Simulation summary

We ran LDA on Pb₃Se₂Te (P3̄m1, no. 164) and found that its formation enthalpy is -0.47 eV per atom.
We ran HSE03 on PdTiSi (F4̄3m, no. 216) and found that its calculated E_g^dir is 1.931 eV.
When PbCs₃O₃I (P6₃/m, no. 176) is calculated with HSE06, the calculated band gap is 3.26 eV.
When Ga3PBi2 (I-4m2) is calculated with MACE-MPA-0 (machine-learned potential), the V/N is 28.4 Å³/atom.
We ran LDA on a two-dimensional crystal of Tl₂O (R3̄m, no. 166) (3-layer) and found that its energy of cleavage is 0.30 J/m^2.
When parascandolaite (MgKF₃) is calculated with PBEsol, the bulk modulus B is 75 GPa. Experimentally, it has a bulk modulus of 71.2 GPa (cubic perovskite, high-pressure synchrotron powder x-ray diffraction).
We ran r²SCAN on YGdF₆ (P1̄, no. 2) and found that its V/N is 13.7 Å³/atom.
When TaFeBa₄O₈ (Cmmm, no. 65) is calculated with r2SCAN+U, the max. atomic moment is 4.00 Bohr magnetons, the net magnetization is 0.00 T and the E(lowest non-FM order) − E(FM) is -13 meV per magnetic atom.
We ran r2SCAN+rVV10 on GaYI (R3̄m, no. 166) and found that its calculated band gap is 0.00 eV.
We ran PET-OMat-S (machine-learned potential) on wurtzite InSb (P6₃mc, no. 186) (uniaxial strain ∥ [11̄00]: +1.6%) and found that its V/N is 36.8 Å³/atom. In experiments on unstrained InSb (F-43m), the volume is 33.98 Å³/atom (diffraction).
We ran r²SCAN on RbYO2 (P63/mmc) and found that its density ρ is 5.03 g/cm³, its signed distance to the hull of all other phases (positive above) is -117 meV/atom and its cohesive energy E_c is 5.59 eV per atom.
We ran r2SCAN+rVV10 on Ta4NiSe (P4/nmm) (no spin) and found that its density ρ is 13.88 g/cm³, its cohesive energy E_c is 7.02 eV per atom and its N(E_F) is 0.89 per eV per atom.